Within r²SCAN+rVV10, Y<sub>2</sub>AtBr<sub>2</sub> in C2/m is found to have a Bader partial charge averaged over Y sites of 1.12 e, a Bader partial charge averaged over At sites of -0.65 e and a Bader partial charge averaged over Br sites of -0.79 e.
Na3Mn2SbO6 in C2/m was studied in r²SCAN+U, where its b-axis hole effective mass equals 4.5 m₀, its hole eff. mass (11° from bc-plane normal) equals 8.0 m₀ and its effective hole mass along a direction tilted 11° from the c axis equals 19 m₀.
Within r²SCAN+rVV10 with HSE06 band edges, the Si<sub>2</sub>CN<sub>4</sub>(100) [Aea2]/SrCaSn(100) [Pnma] interface is found to have a VBO (Si<sub>2</sub>CN<sub>4</sub> relative to SrCaSn) of -3.51 eV and a CBO (Si<sub>2</sub>CN<sub>4</sub> relative to SrCaSn) of 1.64 eV.
Within PBE+U, Mn<sub>2</sub>SiO<sub>4</sub> olivine is found to have a shear modulus of a randomly oriented polycrystal of 46.1 GPa, an orientation-averaged Young's modulus of 122 GPa, an isotropic transverse contraction ratio of 0.320, a c<sub>11</sub> of 147 GPa, a c<sub>12</sub> of 80.7 GPa and a c<sub>13</sub> of 75.0 GPa. In the lab, Mn2SiO4 (Pnma) shows a shear modulus of 54.6 GPa (olivine, single crystal, 298 K, Hill average of single-crystal constants, resonance) and a Poisson's ratio of 0.32 (single crystal, 295 K, Brillouin spectroscopy).
NbO2 in P21/c was studied in HSE06 + SOC, where its undoped thermopower at 600 K with ∇T along the direction of best electrical conduction equals -942 μV K⁻¹, its undoped thermopower at 900 K with ∇T along the direction of best electrical conduction equals -663 μV K⁻¹, its undoped Seebeck coefficient along the second-best conducting direction at 600 K equals -849 μV K⁻¹, its undoped Seebeck coefficient along the second-best conducting direction at 900 K equals -631 μV K⁻¹, its intrinsic Seebeck coefficient along the least conductive principal axis at 600 K equals -91 μV K⁻¹ and its intrinsic Seebeck coefficient along the least conductive principal axis at 900 K equals -138 μV K⁻¹.
The (021) surface of β-NbPd3 in Pmmn was studied in r2SCAN, where its vacuum work function equals 4.6 eV.
Within revPBE+D3, m-GaTe is found to have an ion-clamped dielectric constant of 11.9. Experiment gives GaTe (C2/m) an electronic permittivity of 6.2.
Zn<sub>2</sub>Cd<sub>3</sub>TeSe<sub>4</sub> in Imm2 was studied in r²SCAN+rVV10, where its specific heat at constant volume at 298 K equals 0.263 J g⁻¹ K⁻¹.
CdPb4SeTe4 in Imm2 was studied in PBEsol (remark: without LO-TO splitting), where its ω<sub>max</sub>(Γ) equals 154 cm^-1.
Within r²SCAN+U+rVV10, Mn<sub>3</sub>Na<sub>2</sub>I<sub>2</sub>Cl<sub>6</sub> in R-3m is found to have a ΔE<sub>f</sub> of -1.5 eV/atom.
Within r2SCAN, neutral Al on the Co site (site 3 of 3) in Al<sub>6</sub>PtCo<sub>5</sub> in Cmmm (36-atom simulation cell) is found to have a DOS near E<sub>F</sub> (about ±0.4 eV) of 0.322 states/eV per atom, a spin polarization near the Fermi level of 34.09 %, a total spin moment per cell of 8.029 Bohr magnetons and a highest spin magnetic moment among all atomic sites of 0.877 Bohr magnetons.
Within vdW-DF2, InCuSe<sub>2</sub> in Pm (pressure: 0.5 GPa) is found to have a lowest optical phonon frequency at Γ (imaginary shown as negative) of 16.72 cm^-1.
Within PET-OMat-S+D3(BJ) (machine-learned potential), PbCdSeTe in P3m1 (pressure: 4.5 GPa) is found to have a mean atomic volume of 29 Å^3/atom.
NiPbLi<sub>4</sub>O<sub>6</sub> in C2 was studied in r²SCAN+U shifted to the HSE06 gap, where its refractive index along c* at a wavelength of 589 nm equals 2.34, its index of refraction for a-polarized light (589 nm) equals 2.44 and its RI at 589 nm (along b) equals 2.48.
AuAgCa in C2/m was studied in r2SCAN, where its plasma energy ħω_p equals 4.97 eV, its RMS Fermi velocity equals 8.27 ×10⁵ m/s, its product of resistivity and mean free path equals 17.2 ×10⁻¹⁶ Ω m², its ω<sub>p</sub>,min equals 4.29 eV, its maximum plasma energy ħω_p equals 5.34 eV and its ρ × λ (best axis) equals 14.5 ×10⁻¹⁶ Ω m².
Within r²SCAN+rVV10, Si–Al–Ca–O glass (24.9 at.% Si, 6.1 at.% Al, 5 at.% Ca and 64 at.% O) (remark: a learned potential made the glass) is found to have a harmonic vibrational heat capacity per unit mass at 100 K of 0.274 J g⁻¹ K⁻¹, a harmonic vibrational heat capacity per unit mass at 150 K of 0.425 J g⁻¹ K⁻¹, a harmonic vibrational heat capacity per unit mass at 200 K of 0.550 J g⁻¹ K⁻¹, a harmonic vibrational heat capacity per unit mass at 250 K of 0.654 J g⁻¹ K⁻¹, a harmonic vibrational heat capacity per unit mass at 300 K of 0.740 J g⁻¹ K⁻¹ and a harmonic vibrational heat capacity per unit mass at 400 K of 0.869 J g⁻¹ K⁻¹.
CoGaRhO4 in P4122 was studied in r²SCAN+U, where its calculated direct gap E<sub>g</sub>^dir equals 2.04 eV.
Within r²SCAN+U, Mg6MnCrO8 in P4/mmm is found to have a real part of the dielectric function at 633 nm of 2.5 and an ε″(633 nm) of 0.23.
LiBa<sub>4</sub>CuO<sub>10</sub>C<sub>2</sub> in I-42m was studied in r²SCAN + SOC, where its valence-band spin splitting equals 0.00 meV and its CB spin splitting equals 0.00 meV.
BiGd<sub>3</sub>O<sub>7</sub> in Cmcm was studied in r2SCAN, where its mean atoms-in-molecules (AIM) basin volume for Gd equals 14.7 Å^3, its mean atoms-in-molecules (AIM) basin volume for Bi equals 12.7 Å^3 and its mean atoms-in-molecules (AIM) basin volume for O equals 14.4 Å^3.
Within r²SCAN+rVV10, C<sub>24</sub>H<sub>38</sub>Si<sub>2</sub> in P-1 is found to have a n(Si 3p) per atom summed over filled states of 1.9, a VBM-referenced center of mass of the occupied Si 3p partial DOS of -5.30 eV, a n(C 2p) per atom summed over filled states of 3.3, a VBM-referenced center of mass of the occupied C 2p partial DOS of -5.30 eV, a n(H 1s) per atom summed over filled states of 0.6 and a VBM-referenced center of mass of the occupied H 1s partial DOS of -5.45 eV.
Within r2SCAN, the 119Sn Mössbauer spectrum of ZnFeSnO4 in P4122 is found to have a Sn isomer shift relative to CaSnO<sub>3</sub> or SnO<sub>2</sub> of 0.30 mm/s, a Sn Mössbauer ΔE<sub>Q</sub> of 0.32 mm/s, an EFG tensor eigenvalue V<sub>zz</sub> for Sn of -3.66 ×10²¹ V/m² and a quadrupole asymmetry parameter for tin of 0.61.
Hf on the Si site in HfNa<sub>2</sub>Si<sub>2</sub>O<sub>7</sub> in P-1 (2i position, fractional coordinates 0.19, 0.56, 0.66) was studied in r²SCAN with HSE06 band edges, where its (+/0) charge transition level below the CBM equals 5.25 eV, its (0/−) charge transition level above the VBM equals 6.26 eV and its (−/2−) charge transition level above the VBM equals 6.46 eV.
Within r²SCAN + SOC, CdGa4P4S in R3m is found to have an intrinsic Seebeck coefficient along the a axis at 900 K of -447 μV K⁻¹ and a S<sub>c</sub> (undoped, 900 K) of -666 μV K⁻¹.
half-Heusler BiMgLi was studied in r²SCAN+rVV10 and r²SCAN, where its most intense Raman peak equals 267 cm^-1, its area % of the strongest Raman peak equals 98, its Raman efficiency (strongest line) equals 2200 ×10⁻⁹ per cm per sr, its Raman efficiency (total) equals 2200 ×10⁻⁹ per cm per sr and its orientationally averaged clamped-ion permittivity equals 9.75.
Within r²SCAN+rVV10, CuTlK<sub>2</sub>Cl<sub>5</sub> in P4/mmm is found to have a closest Cu–Cl contact distance of 2.33 Å, a closest Tl–Cl contact distance of 2.97 Å and a closest K–Cl contact distance of 3.20 Å.
Within r2SCAN, chlorothionite (K<sub>2</sub>CuSO<sub>4</sub>Cl<sub>2</sub>) is found to have a r.m.s. amplitude of vibration of oxygen parallel to the a axis at 298 K of 0.147 Å, a root-mean-square displacement of oxygen atoms along b at 298 K of 0.169 Å and an rms displacement of O along c at 298 K of 0.147 Å.
Within HSE06 + SOC, positive charge carriers (holes) in Ga<sub>2</sub>MgSiAs<sub>4</sub> in I-42m is found to have a thermoelectric power at 900 K and a carrier density of 1e+18 cm⁻³ of 657 μV K⁻¹, a thermoelectric power at 900 K and a carrier density of 1e+19 cm⁻³ of 460 μV K⁻¹, a thermoelectric power at 900 K and a carrier density of 1e+20 cm⁻³ of 272 μV K⁻¹ and a thermoelectric power at 900 K and a carrier density of 1e+21 cm⁻³ of 124 μV K⁻¹.
Within OFR2, Sb substituting for Te (site 1 of 2) in Cd4HgS3Te2 in Cm (1 in 6) (remark: doubtful: it includes the strain energy of another functional's geometry) is found to have a ΔE<sub>sub</sub> of 1.4 eV.
Al<sub>2</sub>Cu<sub>2</sub>SeS<sub>3</sub> in C2 was studied in optB88-vdW+U, where its calculated band gap equals 2.2 eV.
Within r2SCAN, AuRh<sub>3</sub>La<sub>6</sub> in P2<sub>1</sub>/m is found to have a second-order elastic constant C<sub>11</sub> of 65.0 GPa, a second-order elastic constant C<sub>12</sub> of 40.2 GPa, a second-order elastic constant C<sub>13</sub> of 38.1 GPa, a second-order elastic constant C<sub>22</sub> of 79.0 GPa, a second-order elastic constant C<sub>23</sub> of 39.7 GPa and a second-order elastic constant C<sub>33</sub> of 59.2 GPa.
the BaSrTi<sub>2</sub>O<sub>6</sub>(110) [I4mm] [perovskite (100)]/SrBi<sub>2</sub>Ta<sub>2</sub>O<sub>9</sub>(100) [Cmc2<sub>1</sub>] interface was studied in r²SCAN+rVV10 with HSE06 band edges, where its VBO (BaSrTi<sub>2</sub>O<sub>6</sub> relative to SrBi<sub>2</sub>Ta<sub>2</sub>O<sub>9</sub>) equals 0.02 eV and its CBO (BaSrTi<sub>2</sub>O<sub>6</sub> relative to SrBi<sub>2</sub>Ta<sub>2</sub>O<sub>9</sub>) equals -0.41 eV.